Q: What does r2SCAN+SOC give for the Pd-Cu-Sn compound Pd$_{2}$CuSn$_{4}$ [R$\bar{3}$m] (at 3 GPa)?
A: The volume per atom is 20 A^3/atom.

Task: estimate the HSE06 result for gadolinium orthoferrite perovskite (cell and ions relaxed in r2SCAN+U) (remark: on the structure from r²SCAN+U, of the electrons alone, at long wavelengths).
Answer: optical refractive index 2.26 and double refraction 0.0420

Q: What does DD-r2SCANH give for the radium tin oxide RaSnO$_{3}$ [Pm$\bar{3}$m]?
A: The theoretical E$_{gap}$ is 2.9 eV.

Task: estimate the r2SCAN result for HfO$_{8}$P$_{2}$Sr [C2/c].
Answer: strongest IR peak position 940 1/cm, infrared intensity I$_{IR}$ of the strongest IR-active phonon 2666 km/mol, sum of IR intensities 10396 km/mol and highest infrared-active longitudinal optical mode frequency 1205 1/cm

Q: What does r2SCAN+rVV10 give for the Sr-Zn-Bi compound Sr$_{3}$ZnBi [C2/m] (remark: metallic, and in good metals electrons carry most of the heat)?
A: The Pugh's ratio B/G is 2.07, the longitudinal wave velocity is 2.90 km s⁻¹, the v$_{t}$ is 1.57 km s⁻¹, the v$_{m}$ is 1.76 km s⁻¹, the Debye temperature T$_{D}$ is 156 K and the minimum lattice contribution to the thermal conductivity is 0.30 W m⁻¹ K⁻¹.

Task: estimate the r2SCAN result for the barium yttrium iridium oxide Ba$_{3}$YIrO$_{6}$ [R$\bar{3}$c].
Answer: rms vibrational amplitude of barium in the c direction at 298 K 0.080 angstrom, square root of the mean-square displacement (MSD) of Ba along an axis normal to c at 298 K 0.078 angstrom, rms vibrational amplitude of yttrium in the c direction at 298 K 0.063 angstrom, square root of the mean-square displacement (MSD) of Y along an axis normal to c at 298 K 0.067 angstrom, rms vibrational amplitude of iridium in the c direction at 298 K 0.055 angstrom and square root of the mean-square displacement (MSD) of Ir along an axis normal to c at 298 K 0.061 angstrom

Q: What does r2SCAN give for Hf2ZrIrAg2Al3 [Amm2]?
A: The electron occupation of the 5d subshell per hafnium atom is 3.0, the normalized first moment of the occupied Hf 5d projected density of states about E$_{F}$ is -2.12 eV, the electron occupation of the 4d subshell per zirconium atom is 3.1, the normalized first moment of the occupied Zr 4d projected density of states about E$_{F}$ is -1.88 eV, the electron occupation of the 5d subshell per iridium atom is 8.0 and the normalized first moment of the occupied Ir 5d projected density of states about E$_{F}$ is -3.35 eV.

Task: estimate the r2SCAN and HSE06 result for Gd5Y3O12 [I212121].
Answer: strongest IR peak position 275 1/cm, infrared intensity I$_{IR}$ of the strongest IR-active phonon 2009 km/mol, sum of IR intensities 16686 km/mol and highest infrared-active longitudinal optical mode frequency 608 1/cm

Task: estimate the r2SCAN result for hcp Lu.
Answer: electric field gradient V$_{zz}$ at Lu 1.08 ×10²¹ V/m², EFG asymmetry (Lu) 0.00, magnitude of the Lu quadrupole coupling constant 90.8 MHz and frequency of the uppermost Lu NQR line 19.5 MHz

Q: What does r2SCAN give for Sr2PtIn2 [C2/m]?
A: The unscreened intraband plasma energy is 3.41 eV, the lowest bare plasma energy over all polarisations is 1.97 eV, the lowest plasmon frequency is 10.73 eV, the plasmonic FOM (−Re ε/Im ε) at 633 nm is 0.18, the solar absorptance at zero transmittance is 42 % and the luminous transmittance of a 10 nm thick film is 35 %.

Task: estimate the HSE06 result for a (10-10) film of Sc2InN (about 14 Å thick (on the ordered crystal's own axes)).
Answer: vacuum work function 3.4 eV

Q: What does rev-vdW-DF2 give for the (001) face of Ir-Rh compound Ir$_{5}$Rh$_{4}$ [Immm] (11.4 Å film) (remark: doubtful: it includes the strain energy of another functional's geometry)?
A: The surface energy γ is 3.3 J m-2.

Experimentally, NbB2 (P6/mmm) has a band gap of 0 eV (a metal, no gap).
Q: What does r2SCAN-L give for NbB2 [R-3m]?
A: The theoretical E$_{gap}$ is 0.0 eV.

Q: What does r2SCAN give for the aluminum oxide Al$_{2}$O$_{3}$ [P2/c]?
A: The electron effective mass m$_{n}$* (density of states) is 0.40 m0, the effective density of states for electrons at T = 300 K is 6.4e+18 cm⁻³, the energy distance from the lowest conduction band to the next is 0.20 eV, the effective mass of holes is 2.5 m0, the hole DOS mass m$_{dh}$ is 4.3 m0 and the effective density of states in the valence band at 300 K is 2.3e+20 cm⁻³.

Q: What does r2SCAN+SOC give for CNTaZr [R3m]?
A: The formation enthalpy is -1.3 eV per atom.

Task: estimate the r2SCAN, from the optical spectrum result for Zr3C2Cl2 [R-3m].
Answer: plasma frequency of the conduction electrons 3.54 eV